r2SCAN predicts that FeCo3Pt (P21/m, No. 11) (-1.5% (001) biaxial strain) has a net magnetic moment of 1.7 μB/atom.

rev-vdW-DF2 gives orthorhombic GeSe a net magnetic moment of 0.0 μB/atom.

r²SCAN+U predicts that Ba2NiF6 (Cmce, No. 64) has a net magnetic moment of 0.2 μB/atom.

r²SCAN+rVV10 predicts that NaBaPS4 (P21/m, No. 11) has a net magnetic moment of 0.0 μB/atom.

HSE06 predicts that α-PbO2-type GeO2 (Pbcn) has a net magnetic moment of 0.0 μB/atom.

r2SCAN predicts that Fe2IrPt6 (Fmmm, No. 69) has a net magnetic moment of 0.0 μB/atom.

r²SCAN+U gives Rb3Cu2PdCl9 (P-3m1, No. 164) a net magnetic moment of 0.0 μB/atom.

r²SCAN+U predicts that Fr2KMn2F7 (I4/mmm, No. 139) has a net magnetic moment of 0.0 μB/atom.

PBEsol gives the (110) surface of Heusler Rh2NiSn (8.6 Å slab) a net magnetic moment of 0.3 μB/atom.

r²SCAN+rVV10 gives MgPdBi2 (P3m1) a net magnetic moment of 0.0 μB/atom.

r2SCAN predicts that K3Ag2HP4O14 (P-1, No. 2) has a net magnetic moment of 0.0 μB/atom.

r2SCAN gives Nb2N3 (Fddd) a net magnetic moment of 0.0 μB/atom.

r2SCAN predicts that VCo2Al3 (P4/mmm, No. 123) has a net magnetic moment of 0.0 μB/atom.

r2SCAN gives Mg4TiAu5 (Pmmm, No. 47) a net magnetic moment of 0.0 μB/atom.

r2SCAN gives KSiF6 (R-3m, No. 166) a net magnetic moment of 0.1 μB/atom.

r²SCAN+rVV10 gives Fe4S3 (P4/nmm, No. 129) a net magnetic moment of 0.0 μB/atom.

PBEsol predicts that CaCo2As2 (I4/mmm, No. 139) has a net magnetic moment of 0.2 μB/atom.

r2SCAN predicts that CaMg6Zr (P4/mmm, No. 123) has a net magnetic moment of 0.0 μB/atom.

r²SCAN+rVV10 gives Al2TeSe (R3m) a net magnetic moment of 0.0 μB/atom.

r2SCAN predicts that Cd3BeTe4 (I-42m) has a net magnetic moment of 0.0 μB/atom.

r²SCAN+U predicts that Mn8PoO16 (P-1, No. 2) has a net magnetic moment of 1.0 μB/atom.

r2SCAN predicts that Cr2Rh9Cu (P4/mmm, No. 123) has a net magnetic moment of 0.0 μB/atom.

r2SCAN gives AgGeTeO6 (C2/c, No. 15) a net magnetic moment of 0.0 μB/atom.

r2SCAN predicts that Ti6SnTe2 (P-62m, No. 189) has a net magnetic moment of 0.2 μB/atom.

MS-PBEl predicts that a (001) film of NbGe (about 10 Å thick, with Mn for the outermost Nb) has a net magnetic moment of 0.4 μB/atom.

r2SCAN predicts that EuMoO4 (I41/a, No. 88) has a net magnetic moment of 1.2 μB/atom.

HSE06 gives Be2GeSiP4 (I-4) a net magnetic moment of 0.0 μB/atom.

PBEsol predicts that Ru2RhCo4Ni (P4/mmm, No. 123) has a net magnetic moment of 0.4 μB/atom.

optB86b-vdW predicts that CaVSb2 (R3m, No. 160) has a net magnetic moment of 0.4 μB/atom.

LDA+SOC predicts that cubic perovskite SrFeO3 (Pm-3m) (+3% biaxial strain in the (110) plane, other dimensions held) has a net magnetic moment of 0.7 μB/atom. Experiment gives unstrained SrFeO3 (Pm-3m) a saturation moment per atom of 0.7 μB (in a saturating field, 4 K, pulsed-field magnetization along [111]).

r²SCAN+rVV10 gives Rb3Pb2CuCl9 (P-3m1) a net magnetic moment of 0.0 μB/atom.

r2SCAN predicts that Pd8B (Fm-3m, No. 225) has a net magnetic moment of 0.0 μB/atom.